First-principles data

With PET-OMAD-S+D3(BJ) (machine-learned potential), we obtain for Ba3CaSe4 (P4/mmm) a formation energy from the elements of -2.01 eV per atom.

Calculations on triclinic C₁₅H₁₃N₃O₅ (P1̄) with r²SCAN+rVV10 yield a volume per atom of 9.1 Å^3/atom.

With HSE06 hybrid DFT, we obtain for Sc on Si's site in amorphous Si2N2O (remark: this method missed its lab check in oxides; a learned potential made the glass; only 3 of 6 sites gave a value) a trap level σ over sites (vertical transition 0 → -1, energies from Ev) of 0.29 eV.

Calculations on monoclinic Na₈Cu₅O₁₀ (Cm) with r2SCAN meta-GGA yield a net magnetic moment μ of 0.00 μB/atom.

With r²SCAN with HSE06 band edges, we obtain for F on O's site in high-pressure clinoenstatite (MgSiO3) (C2/c) (site 8f at 0.12 0.27 0.13) a number of unpaired electrons in the +1 charge state of 0.00, a number of unpaired electrons in the 0 charge state of 1 and a number of unpaired electrons in the -1 charge state of 0.00.

With DFT-LDA, we obtain for tetragonal Fe₂PtAlC (P4/mmm) (remark: doubtful) an elastic stiffness c44 of 47.14 GPa, a MAE (positive for easy axis) of -0.277 meV per atom, a magnetocrystalline anisotropy energy density (positive for an easy axis) of -4.002 MJ/m³, an orbital magnetic moment μL of the most magnetic species of -0.012 μ_B, a VRH Poisson's ratio of 0.341 and a speed of sound (longitudinal, polycrystalline) of 5.901 km/s.

With a dielectric-dependent hybrid+SOC, we obtain for the junction between SrZrO₃ and LaAl₀.₅Lu₀.₅O₃ on LaAl₀.₅Lu₀.₅O₃(001) (remark: this method failed a lab check: barrier for electrons) a conduction-band offset (LaAl₀.₅Lu₀.₅O₃ minus SrZrO₃) of 1.226 eV.

With DFT-LDA, we obtain for Au6Cu7 (R-3m) a density of electronic states g(E) within roughly 0.4 eV on either side of the Fermi level of 0.308 states/eV per atom.

With DD-r²SCANH, we obtain for bismuth on the tellurium site in orthorhombic MgCd₃Se₂Te₂ (Cmm2) (substitution level 1/8) (remark: doubtful) a computed largest energy gap near the Fermi level of 1.034 eV.

With r²SCAN+rVV10 shifted to the HSE06 gap, we obtain for Au2Sb3Xe2F19 (P-1) a refractive index extrapolated to infinite wavelength of 2.02, an ε_inf of 4.09, a Δn(λ → ∞) of 1.050, a 589 nm birefringence of 1.855 and a lowest photon energy with direct absorption coefficient α_dir ≥ 1 μm⁻¹ of 1.45 eV.

Calculations on a cubic AlAs (110)/rhombohedral AlF₃ (101̄4) junction with r²SCAN+rVV10 yield a work of separation of 0.915 J m⁻², a minimum interfacial distance of 1.80 angstrom and an interface dipole potential step ΔV of -1.38 eV.

With vdW-DF3-opt2, we obtain for orthorhombic terbium manganite (remark: 4f levels left out) a computed direct gap Eg^dir of 0.58 eV. Measurements on it find a smallest direct gap of 1.7 eV (single crystal, 295 K, ellipsometry).

With r²SCAN+rVV10, we obtain for the (0001) surface of 2H-molybdenum disulphide (top layer S, then Mo) a computed band gap at the surface of 1.01 eV.

With r2SCAN meta-GGA, we obtain for monoclinic LaAgAl (C2/m) a n(Al 3p) per atom summed over filled states of 2.3 and a band center ε_3p − EF of occupied Al states of -1.89 eV.

With r2SCAN meta-GGA, we obtain for clinohedrite (CaZnSiO₄·H₂O) a largest component of the Pockels tensor of 1.42 pm/V, a max. electro-optic FOM (n³r) of 6.83 pm/V and a highest n³r normalized by the relative permittivity in the field direction of 0.93 pm/V.

Calculations on monoclinic Cd₄Mg₂Se₃STe₂ (C2) with r2SCAN meta-GGA yield a volume per atom of 29.5 Å^3/atom.

With r²SCAN+U, we obtain for monoclinic VB₂O₄ (P2₁/c) a max. atomic moment of 2.29 μ_B, a saturation magnetisation μ_0M_s of 0.00 T and an energy of the lowest non-ferromagnetic order relative to the ferromagnetic state of -5.3 meV per magnetic atom.

Calculations on the (107) surface of tetragonal Al₂Ge₇Se (I4̄m2) with r²SCAN+rVV10 yield a surface energy per unit area of 1.10 J m⁻².

Calculations on monoclinic LiUBr₅ (C2/c) with r²SCAN+U yield a saturation magnetisation μ_0M_s of 0.090 T.

Calculations on triclinic C₂₆H₂₀B₂F₈N₈Pd (P1̄) with r²SCAN+rVV10 yield a mean net atomic charge of Pd from Bader analysis of 0.90 e, a mean net atomic charge of B from Bader analysis of 2.51 e, a mean net atomic charge of C from Bader analysis of 0.16 e, a mean net atomic charge of N from Bader analysis of -0.71 e, a mean net atomic charge of H from Bader analysis of 0.12 e and a mean net atomic charge of F from Bader analysis of -0.87 e.

Calculations on Nb4ZnGa (P4/mcc) with r2SCAN meta-GGA yield a ħω_p of 3.46 eV, a root-mean-square Fermi velocity of 3.42 ×10⁵ m/s, a ρ·λ of 14.9 ×10⁻¹⁶ Ω m², a smallest intraband plasma frequency of 3.01 eV, a maximum plasma frequency of 4.23 eV and a product of bulk resistivity and mean free path (ρ0λ) along the optimal axis of 9.18 ×10⁻¹⁶ Ω m².

Calculations on tetragonal BeGeB₂N₄ (I4̄2m) with a fit to the RPA's screening (on r²SCAN's bands) yield a reciprocal screening length of 1.56 Å⁻¹.

With r²SCAN+rVV10 with HSE06 band edges, we obtain for Sc on Bi's site in BiScS3 (P21/m) (in the growth that favours it most) a formation energy (EF = Eg/2) of 0.21 eV.

Calculations on AgAu (Pmma) (1 + 1 superlattice) with r2SCAN meta-GGA yield an avg. distance from Au to its 12 NNs of 2.911 angstrom.

Calculations on triclinic TlZrPS₅ (P1̄) with HSE06 hybrid DFT yield a computed direct gap Eg^dir of 2.62 eV, a bandgap calculated with spin–orbit coupling (SOC) of 2.41 eV and a computed minimum direct band gap with spin-orbit coupling of 2.62 eV.

Calculations on amorphous Zn74Si14W12 oxide with r²SCAN+rVV10 (remark: a learned potential made the glass) yield a mass density ρm of 5.51 g/cm³.

Calculations on triclinic TlSn₂VCl₈ (P1̄) with r²SCAN+U+rVV10 yield a V atomic magnetic moment μ(V) of 1.74 μ_B.

Calculations on tetragonal Ta₃NbCr₂ (P4/mmm) with HISS (remark: doubtful: the k-mesh, or the interpolation on it, may be too coarse) yield a lowest zone-centre optic mode frequency (negative when imaginary) of -50.57 1/cm.

Calculations on Hf2Ti2Cr3N7 (R3m) (at 3 GPa) with PBEsol+DMFT yield a maximum PM-phase persistent d-shell moment of 1.901 μ_B and an instantaneous d-shell moment (maximum over sites) of 2.434 μ_B.

With r2SCAN meta-GGA, we obtain for Na2Gd2MgSi4O12F2 (P21/c) a n(O 2p) per atom summed over filled states of 5.1, an occupied O 2p band center relative to the valence band maximum of -2.31 eV, a n(F 2p) per atom summed over filled states of 5.7 and an occupied F 2p band center relative to the valence band maximum of -3.33 eV.

With r2SCAN meta-GGA, we obtain for cubic MgLaYAl (F4̄3m) a volume per atom of 27.1 Å^3/atom.

With r2SCAN meta-GGA, we obtain for tetragonal RhPd₂In₄ (I4/mmm) a ħω_p of 6.12 eV, a root-mean-square Fermi velocity of 7.36 ×10⁵ m/s, a ρ·λ of 10.4 ×10⁻¹⁶ Ω m², a smallest intraband plasma frequency of 5.92 eV, a maximum plasma frequency of 6.50 eV and a product of bulk resistivity and mean free path (ρ0λ) along the optimal axis of 9.79 ×10⁻¹⁶ Ω m².